Within r²SCAN+U shifted to the HSE06 gap, Rb3CuNi2F9 in C2/m, No. 12 is found to have a static refractive index n(0) of 1.53, a high-frequency relative permittivity of 2.33, a refractive index at 589 nm of 1.54, a long-wavelength refractive-index anisotropy of 0.034, an optical anisotropy Δn (589 nm) of 0.038 and an Abbe no. of 66.
Within r²SCAN+rVV10 shifted to the HSE06 gap, NaTmBr4 in P2/m, No. 10 is found to have a static refractive index n(0) of 1.82, a high-frequency relative permittivity of 3.30, a refractive index at 589 nm of 1.85, a long-wavelength refractive-index anisotropy of 0.052, an optical anisotropy Δn (589 nm) of 0.058 and an Abbe no. of 31.
RbGd2CuS4 in Cmcm was studied in r²SCAN shifted to the HSE06 gap, where its static refractive index n(0) equals 2.38, its high-frequency relative permittivity equals 5.67, its refractive index at 589 nm equals 2.57, its long-wavelength refractive-index anisotropy equals 0.141, its optical anisotropy Δn (589 nm) equals 0.178 and its energy at which direct absorption first reaches 1 per micrometre equals 2.89 eV.
InV(PO4)2 in C2/m was studied in r²SCAN+U shifted to the HSE06 gap, where its static refractive index n(0) equals 1.76, its high-frequency relative permittivity equals 3.09, its refractive index at 589 nm equals 1.78, its long-wavelength refractive-index anisotropy equals 0.107, its optical anisotropy Δn (589 nm) equals 0.120 and its Abbe no. equals 47.
C9H10Br2O in P-1, No. 2 was studied in r²SCAN+rVV10 shifted to the HSE06 gap, where its static refractive index n(0) equals 1.80, its high-frequency relative permittivity equals 3.23, its refractive index at 589 nm equals 1.85, its long-wavelength refractive-index anisotropy equals 0.241, its optical anisotropy Δn (589 nm) equals 0.289 and its Abbe no. equals 21.
LaTa3O9 in Pnma was studied in r²SCAN shifted to the HSE06 gap, where its static refractive index n(0) equals 2.18, its high-frequency relative permittivity equals 4.74, its refractive index at 589 nm equals 2.23, its long-wavelength refractive-index anisotropy equals 0.087, its optical anisotropy Δn (589 nm) equals 0.101 and its Abbe no. equals 31.
Within r²SCAN shifted to the HSE06 gap, Sr6CeO8 in Fm-3m, No. 225 is found to have a static refractive index n(0) of 1.79, a high-frequency relative permittivity of 3.21, a refractive index at 589 nm of 1.82, an Abbe no. of 39, an energy at which direct absorption first reaches 1 per micrometre of 4.98 eV and a calculated energy difference ΔE (absorption onset minus band gap) of 0.38 eV.
Within r²SCAN shifted to the HSE06 gap, InTa7O19 in P-6c2, No. 188 is found to have a static refractive index n(0) of 2.17, a high-frequency relative permittivity of 4.73, a refractive index at 589 nm of 2.24, a long-wavelength refractive-index anisotropy of 0.032, an optical anisotropy Δn (589 nm) of 0.040 and an Abbe no. of 26.
La(SeO3)F in P2_1/m, No. 11 was studied in r²SCAN shifted to the HSE06 gap, where its static refractive index n(0) equals 1.68, its high-frequency relative permittivity equals 2.81, its refractive index at 589 nm equals 1.70, its long-wavelength refractive-index anisotropy equals 0.162, its optical anisotropy Δn (589 nm) equals 0.174 and its Abbe no. equals 43.
Within r²SCAN+rVV10 shifted to the HSE06 gap, As2S3 in Pnma, No. 62 is found to have a static refractive index n(0) of 3.32, a high-frequency relative permittivity of 11.0, a refractive index at 589 nm of 4.05, a long-wavelength refractive-index anisotropy of 0.718, an optical anisotropy Δn (589 nm) of 1.146 and an energy at which direct absorption first reaches 1 per micrometre of 1.97 eV. As measured, As2S3 (amorphous) has a refractive index of 2.38 (at 12000 nm). As measured, As2S3 (orpiment, P21/c) has a size of the birefringence of 0.62 (at 589 nm). As measured, As2S3 (phase not stated) has an electronic permittivity of 7.5.
Tl2Mg(SO4)2·6H2O in P21/c was studied in r²SCAN shifted to the HSE06 gap + SOC, where its static refractive index n(0) equals 1.63, its high-frequency relative permittivity equals 2.65, its refractive index at 589 nm equals 1.65, its long-wavelength refractive-index anisotropy equals 0.012, its optical anisotropy Δn (589 nm) equals 0.012 and its Abbe no. equals 45. In the lab, it shows a refractive index of 1.59 (at 589 nm, greatest principal value) and a size of the birefringence of 0.0244 (monoclinic Tutton's salt, single crystal, at 589 nm).
Cs2CrO4 in Pnma, No. 62 was studied in r²SCAN shifted to the HSE06 gap, where its static refractive index n(0) equals 1.82, its high-frequency relative permittivity equals 3.32, its refractive index at 589 nm equals 1.87, its long-wavelength refractive-index anisotropy equals 0.009, its optical anisotropy Δn (589 nm) equals 0.011 and its Abbe no. equals 24. When it is measured, the refractive index is 1.753 (powder, at 589 nm, middle principal value, grain immersion in white light).
AgScSnSe3 in Pnma was studied in r²SCAN+rVV10 shifted to the HSE06 gap, where its static refractive index n(0) equals 3.28, its high-frequency relative permittivity equals 10.8, its refractive index at 589 nm equals 4.56, its long-wavelength refractive-index anisotropy equals 0.292, its optical anisotropy Δn (589 nm) equals 1.352 and its energy at which direct absorption first reaches 1 per micrometre equals 1.75 eV.
Na5AgBr6 in C2/m, No. 12 was studied in r²SCAN+rVV10 shifted to the HSE06 gap, where its static refractive index n(0) equals 1.76, its high-frequency relative permittivity equals 3.09, its refractive index at 589 nm equals 1.79, its long-wavelength refractive-index anisotropy equals 0.001, its optical anisotropy Δn (589 nm) equals 0.001 and its Abbe no. equals 34.
CaPbSiO5 in C2/c was studied in r²SCAN shifted to the HSE06 gap, where its static refractive index n(0) equals 1.89, its high-frequency relative permittivity equals 3.56, its refractive index at 589 nm equals 1.93, its long-wavelength refractive-index anisotropy equals 0.051, its optical anisotropy Δn (589 nm) equals 0.054 and its Abbe no. equals 26.
Os2Ge3 in Pbcn, No. 60 was studied in r²SCAN shifted to the HSE06 gap, where its static refractive index n(0) equals 4.35, its high-frequency relative permittivity equals 18.9, its refractive index at 589 nm equals 6.04, its long-wavelength refractive-index anisotropy equals 0.166, its optical anisotropy Δn (589 nm) equals 0.628 and its energy at which direct absorption first reaches 1 per micrometre equals 1.47 eV.
CrPHS in R3m, No. 160 was studied in r²SCAN+rVV10 shifted to the HSE06 gap, where its static refractive index n(0) equals 3.67, its high-frequency relative permittivity equals 13.5, its refractive index at 589 nm equals 3.90, its long-wavelength refractive-index anisotropy equals 1.150, its optical anisotropy Δn (589 nm) equals 1.064 and its energy at which direct absorption first reaches 1 per micrometre equals 1.20 eV.
VOF3 in P1, No. 1 was studied in r²SCAN+rVV10 shifted to the HSE06 gap, where its static refractive index n(0) equals 1.85, its high-frequency relative permittivity equals 3.43, its refractive index at 589 nm equals 1.90, its long-wavelength refractive-index anisotropy equals 0.185, its optical anisotropy Δn (589 nm) equals 0.196 and its Abbe no. equals 28.
C5H8N6O in P-1, No. 2 was studied in r²SCAN+rVV10 shifted to the HSE06 gap, where its static refractive index n(0) equals 1.81, its high-frequency relative permittivity equals 3.26, its refractive index at 589 nm equals 1.86, its long-wavelength refractive-index anisotropy equals 0.462, its optical anisotropy Δn (589 nm) equals 0.528 and its Abbe no. equals 20.
Within r²SCAN+rVV10 shifted to the HSE06 gap, SrLaAgSeS2 in Cmcm, No. 63 is found to have a static refractive index n(0) of 2.43, a high-frequency relative permittivity of 5.93, a refractive index at 589 nm of 2.59, a long-wavelength refractive-index anisotropy of 0.054, an optical anisotropy Δn (589 nm) of 0.060 and an energy at which direct absorption first reaches 1 per micrometre of 3.08 eV.
Within r²SCAN shifted to the HSE06 gap + SOC, YScI6 in C2 is found to have a static refractive index n(0) of 2.14, a high-frequency relative permittivity of 4.60, a refractive index at 589 nm of 2.27, a long-wavelength refractive-index anisotropy of 0.050, an optical anisotropy Δn (589 nm) of 0.074 and an Abbe no. of 10.
Within r²SCAN shifted to the HSE06 gap, CaPdIO6 in P-31c is found to have a static refractive index n(0) of 2.11, a high-frequency relative permittivity of 4.46, a refractive index at 589 nm of 2.33, a long-wavelength refractive-index anisotropy of 0.330, an optical anisotropy Δn (589 nm) of 0.660 and an energy at which direct absorption first reaches 1 per micrometre of 2.18 eV.
Within r²SCAN+rVV10 shifted to the HSE06 gap, K4H3Br in P-3m1, No. 164 is found to have a static refractive index n(0) of 1.61, a high-frequency relative permittivity of 2.59, a refractive index at 589 nm of 1.65, a long-wavelength refractive-index anisotropy of 0.005, an optical anisotropy Δn (589 nm) of 0.008 and an Abbe no. of 22.
Within r²SCAN+rVV10 shifted to the HSE06 gap, Li2CaNpTe4 in P2/m is found to have a static refractive index n(0) of 2.86, a high-frequency relative permittivity of 8.21, a refractive index at 589 nm of 2.81, a long-wavelength refractive-index anisotropy of 0.235, an optical anisotropy Δn (589 nm) of 0.117 and an energy at which direct absorption first reaches 1 per micrometre of 1.44 eV.
Within r²SCAN+rVV10 shifted to the HSE06 gap, Ra2HgO2Br2 in C2/m, No. 12 is found to have a static refractive index n(0) of 1.91, a high-frequency relative permittivity of 3.63, a refractive index at 589 nm of 1.94, a long-wavelength refractive-index anisotropy of 0.075, an optical anisotropy Δn (589 nm) of 0.080 and an Abbe no. of 34.
Within r²SCAN shifted to the HSE06 gap, Li2PtCl4 in P4/mmm, No. 123 is found to have a static refractive index n(0) of 1.87, a high-frequency relative permittivity of 3.51, a refractive index at 589 nm of 1.92, a long-wavelength refractive-index anisotropy of 0.154, an optical anisotropy Δn (589 nm) of 0.160 and an energy at which direct absorption first reaches 1 per micrometre of 4.98 eV.
Within r²SCAN+U+rVV10 shifted to the HSE06 gap, Fr2NaCrCl6 in Fm-3m is found to have a static refractive index n(0) of 1.79, a high-frequency relative permittivity of 3.21, a refractive index at 589 nm of 1.83, an Abbe no. of 29, an energy at which direct absorption first reaches 1 per micrometre of 4.08 eV and a calculated energy difference ΔE (absorption onset minus band gap) of 0.26 eV.
CsSb2F11 in P2_1/c, No. 14 was studied in r²SCAN shifted to the HSE06 gap, where its static refractive index n(0) equals 1.43, its high-frequency relative permittivity equals 2.04, its refractive index at 589 nm equals 1.44, its long-wavelength refractive-index anisotropy equals 0.004, its optical anisotropy Δn (589 nm) equals 0.004 and its Abbe no. equals 81.
Tl3Nd2DySe6 in C2/m, No. 12 was studied in r²SCAN+rVV10 shifted to the HSE06 gap, where its static refractive index n(0) equals 2.74, its high-frequency relative permittivity equals 7.53, its refractive index at 589 nm equals 3.02, its long-wavelength refractive-index anisotropy equals 0.055, its optical anisotropy Δn (589 nm) equals 0.071 and its energy at which direct absorption first reaches 1 per micrometre equals 2.65 eV.
Within r²SCAN+U shifted to the HSE06 gap, CaVF6 in P-1, No. 2 is found to have a static refractive index n(0) of 1.50, a high-frequency relative permittivity of 2.26, a refractive index at 589 nm of 1.52, a long-wavelength refractive-index anisotropy of 0.019, an optical anisotropy Δn (589 nm) of 0.020 and an Abbe no. of 41.
Rb3AuBr6 in Immm, No. 71 was studied in r²SCAN+rVV10 shifted to the HSE06 gap, where its static refractive index n(0) equals 2.15, its high-frequency relative permittivity equals 4.61, its refractive index at 589 nm equals 2.84, its long-wavelength refractive-index anisotropy equals 0.419, its optical anisotropy Δn (589 nm) equals 1.991 and its energy at which direct absorption first reaches 1 per micrometre equals 1.65 eV.
CsTbTe2 in P63/mmc was studied in r²SCAN+rVV10 shifted to the HSE06 gap, where its static refractive index n(0) equals 2.48, its high-frequency relative permittivity equals 6.15, its refractive index at 589 nm equals 2.77, its long-wavelength refractive-index anisotropy equals 0.107, its optical anisotropy Δn (589 nm) equals 0.203 and its energy at which direct absorption first reaches 1 per micrometre equals 2.77 eV.